Calculations on PdTeS (space group Pc, no. 7) with r2SCAN meta-GGA yield a magnetic moment of 0.0 μ_B/atom. With DFT (PBE), we obtain for BaSbO$_2$(OH)$_3$ (space group P$\bar{1}$, no. 2) a V/N of 13 Å³ per atom. With GFN1-xTB (tight binding), we obtain for wurtzite boron monophosphide (under biaxial strain of +1.6% in the (11$\bar{2}$0) plane) a V/N of 12 Å³ per atom. Measurements on unstrained BP (F-43m) find a volume of 11.68 Å³/atom (diffraction). With r²SCAN+U+rVV10, we obtain for AgMnF4 (space group P-1) a density of 5.33 g cm⁻³ and a decomposition energy (negative if stable) of 33 meV/atom. With r²SCAN+rVV10, we obtain for CaCuSbH (space group P4/nmm) a density of 5.23 g cm⁻³, a decomposition energy (negative if stable) of 60 meV/atom, a crystal binding energy relative to isolated atoms of 3.40 eV atom⁻¹ and a total DOS at the Fermi energy of 0.20 per eV per atom. With r2SCAN meta-GGA, we obtain for ZrCd (space group P4/mmm) a largest local moment of 0.56 μ_B and a modulus of the electron spin polarization P(E$_F$) of 0.0 %. With r2SCAN meta-GGA, we obtain for Ti$_3$V$_2$Sn$_3$ intermetallic (space group P6$_3$/mcm, no. 193) a density of 6.85 g cm⁻³, a crystal binding energy relative to isolated atoms of 4.44 eV atom⁻¹ and a total DOS at the Fermi energy of 0.49 per eV per atom. With MACE-MPA-0 (machine-learned potential), we obtain for zinc-blende aluminium arsenide ((001) biaxial strain, ε$_∥$ = -2.25%, ε$_⊥$ = 0) a strain energy E$_s$ of 14.43 meV/atom and a mean biaxial stress (tension positive) of -4.572 GPa. Calculations on Cs$_2$In$_3$ intermetallic (space group I4/mmm, no. 139) with r²SCAN+rVV10 yield a K$_0$ of 20 GPa. Calculations on K$_2$VF$_5$·H$_2$O (space group C2/c, no. 15) with r²SCAN+U yield a density of 2.70 g cm⁻³ and a decomposition energy (negative if stable) of -10 meV/atom. Calculations on hexagonal magnesium boronitride with derived from the RPA on formation and cohesion (on PBEsol's orbitals) yield a RPA formation energy per N atom of -2.28 eV. Calculations on potassium beryllium chloride (K$_2$BeCl$_4$) (space group I$\bar{4}$2m, no. 121) (gap: G0W0) with the Bethe-Salpeter equation (on r²SCAN's bands) yield a BSE binding energy of the lowest singlet exciton of 1.051 eV, an energy offset ΔE of the lowest optically bright exciton from the lowest singlet state of 0.000 meV, a first bright exciton's total oscillator strength of 4.18 per nm³ and a singlet–triplet exchange splitting of the lowest exciton of 205.1 meV. With MEAM (force field), we obtain for MnNi$_6$Co intermetallic (space group Amm2, no. 38) an arithmetic mean of the Voigt and Reuss shear moduli of 82.42 GPa, an aggregate Young's modulus Y (VRH) of 215.5 GPa, a maximum zone-centre phonon frequency ω$_{max}$ of the modelled cell of 314.3 cm⁻¹, a ν$_{VRH}$ of 0.307, an aggregate compressional wave velocity V$_P$ of 5.834 km s⁻¹ and a transverse sound velocity v$_t$ of the polycrystalline aggregate of 3.077 km s⁻¹. Calculations on Ge$_3$Si (space group P$\bar{4}$m2, no. 115) (under biaxial strain of +3% in the (001) plane) with DFT (PBEsol) yield a c$_{44}$ of 61.41 GPa, a strain energy E$_s$ of 15.88 meV/atom, a mean biaxial stress (tension positive) of 3.677 GPa, a ν$_{VRH}$ of 0.189, an aggregate compressional wave velocity V$_P$ of 5.323 km s⁻¹ and a transverse sound velocity v$_t$ of the polycrystalline aggregate of 3.298 km s⁻¹. Calculations on thallium copper sulfide (TlCu$_4$S$_3$) (space group P4/mmm, no. 123) with HSE06 hybrid DFT yield a magnetic moment of 0.0 μ_B/atom. Calculations on body-centered cubic elemental tantalum with r2SCAN meta-GGA yield a V/N of 18 Å³ per atom. Experiment gives it a volume of 18.01 Å³/atom (diffraction). With band alignment in G0W0 (on r²SCAN's bands), we obtain for the (100) surface plane of PbHfSi$_2$O$_8$ (space group Pmma, no. 51) a surface quasiparticle ionisation energy (IE) from G_0W_0 of 9.61 eV and an E$_{vac}$ − E$_{CBM}$ (G0W0, most stable face) of 6.02 eV. Calculations on a 2D sheet of Hf$_3$ZrSSe$_7$ (space group Cm, no. 8) (1 monolayer) with PBE+D3(BJ) yield a cleavage energy of 0.4 J/m2. With r2SCAN meta-GGA, we obtain for calcium nickel phosphide (CaNi$_2$P$_2$) (space group I4/mmm, no. 139) a solar-weighted absorptance of a planar surface of 50 %, a plasmonic figure of merit −ε′/ε″ at 800 nm of 0.00, a R(800 nm) of 44 %, a T$_{vis}$ (daylight, 10 nm thick film) of 40 % and a ΔR between polarizations at 800 nm of 12 points. Calculations on barium rhenium oxide (Ba$_2$ReO$_4$) (space group I4/mmm, no. 139) with HSE06 hybrid DFT yield a V/N of 15 Å³ per atom. Calculations on SiGe (space group P$\bar{6}$m2, no. 187) (under biaxial strain of +3.6% in the (0001) plane) with DFT (PBEsol) yield a c$_{44}$ of 41.57 GPa, a strain energy E$_s$ of 31.34 meV/atom, a mean biaxial stress (tension positive) of 6.081 GPa, a ν$_{VRH}$ of 0.176, an aggregate compressional wave velocity V$_P$ of 5.862 km s⁻¹ and a transverse sound velocity v$_t$ of the polycrystalline aggregate of 3.676 km s⁻¹. Calculations on scheelite-type yttrium orthoarsenate with evGW0 yield a theoretical energy band gap of 7.4 eV. Calculations on InAlP2 (space group P-4m2) (-1% uniaxial strain along [001]) with DFT (PBE) yield a theoretical direct gap E$_g$,dir of 1.760 eV. Measurements on Al0.5In0.5P (alloy, F-43m) find a smallest direct gap of 2.61 eV (film, 6e+17 carriers per cm³, p-type cladding layer in laser structure, photoreflectance). Calculations on ZnSiN2 (space group P3m1) with DFT (PBEsol) yield a lowest zone-centre optic mode frequency (negative when imaginary) of 162.7 cm⁻¹. Calculations on CuRu$_3$ intermetallic (space group P$\bar{6}$m2, no. 187) (lattice fixed to that of MoRu$_3$) with DFT (PBEsol) yield an in-plane ρλ product of 5.587 10⁻¹⁶ Ω m² and a product of resistivity and electron mean free path along the c direction of 10.65 10⁻¹⁶ Ω m². Calculations on zinc-blende gallium monoarsenide (space group F$\bar{4}$3m, no. 216) (+2.4% uniaxial deformation along [110], cell otherwise fixed) with GFN1-xTB (tight binding) yield a lowest zone-centre optic mode frequency (negative when imaginary) of 198.0 cm⁻¹. Calculations on Ba2WO5 (space group P4mm) with HSE06 hybrid DFT yield a theoretical E$_g$^dir of 4.72 eV. In the lab, Ba2WO5 (Pnma) shows a band gap of 3.9 eV (powder, UV-vis diffuse reflectance). Calculations on manganese chromium oxide (Mn$_3$CrO$_4$) (space group P$\bar{4}$2m, no. 111) with HSE06 hybrid DFT yield a Heyd–Scuseria–Ernzerhof (HSE06) energy gap E$_g$ of 1.03 eV. Calculations on europium titanium nitride (EuTiN$_2$) (space group R$\bar{3}$m, no. 166) with r2SCAN meta-GGA yield a density of 7.73 g cm⁻³, a decomposition energy (negative if stable) of 113 meV/atom, a crystal binding energy relative to isolated atoms of 5.65 eV atom⁻¹ and a total DOS at the Fermi energy of 0.53 per eV per atom. With DFT (PBEsol), we obtain for titanium zirconium nitride (TiZrN$_2$) (space group P4/mmm, no. 123) a K$_0$ of 276 GPa. With r²SCAN+rVV10, we obtain for BiSb$_2$I$_2$ (space group C2/m, no. 12) a magnetic moment of 0.0 μ_B/atom. Calculations on thallium antimony disulfide (space group C2/c, no. 15) with r2SCAN meta-GGA yield a m$_h$* along the heaviest direction of 1.17 m_0, a valence-band DOS effective mass of 1.14 m_0, a vertical energy spacing from the valence band edge to the next band below of 0.15 eV, a minimum splitting between the top two valence bands near the VBM of 0.00 eV and a heaviest directional mass among electrons and holes of 1.17 m_0.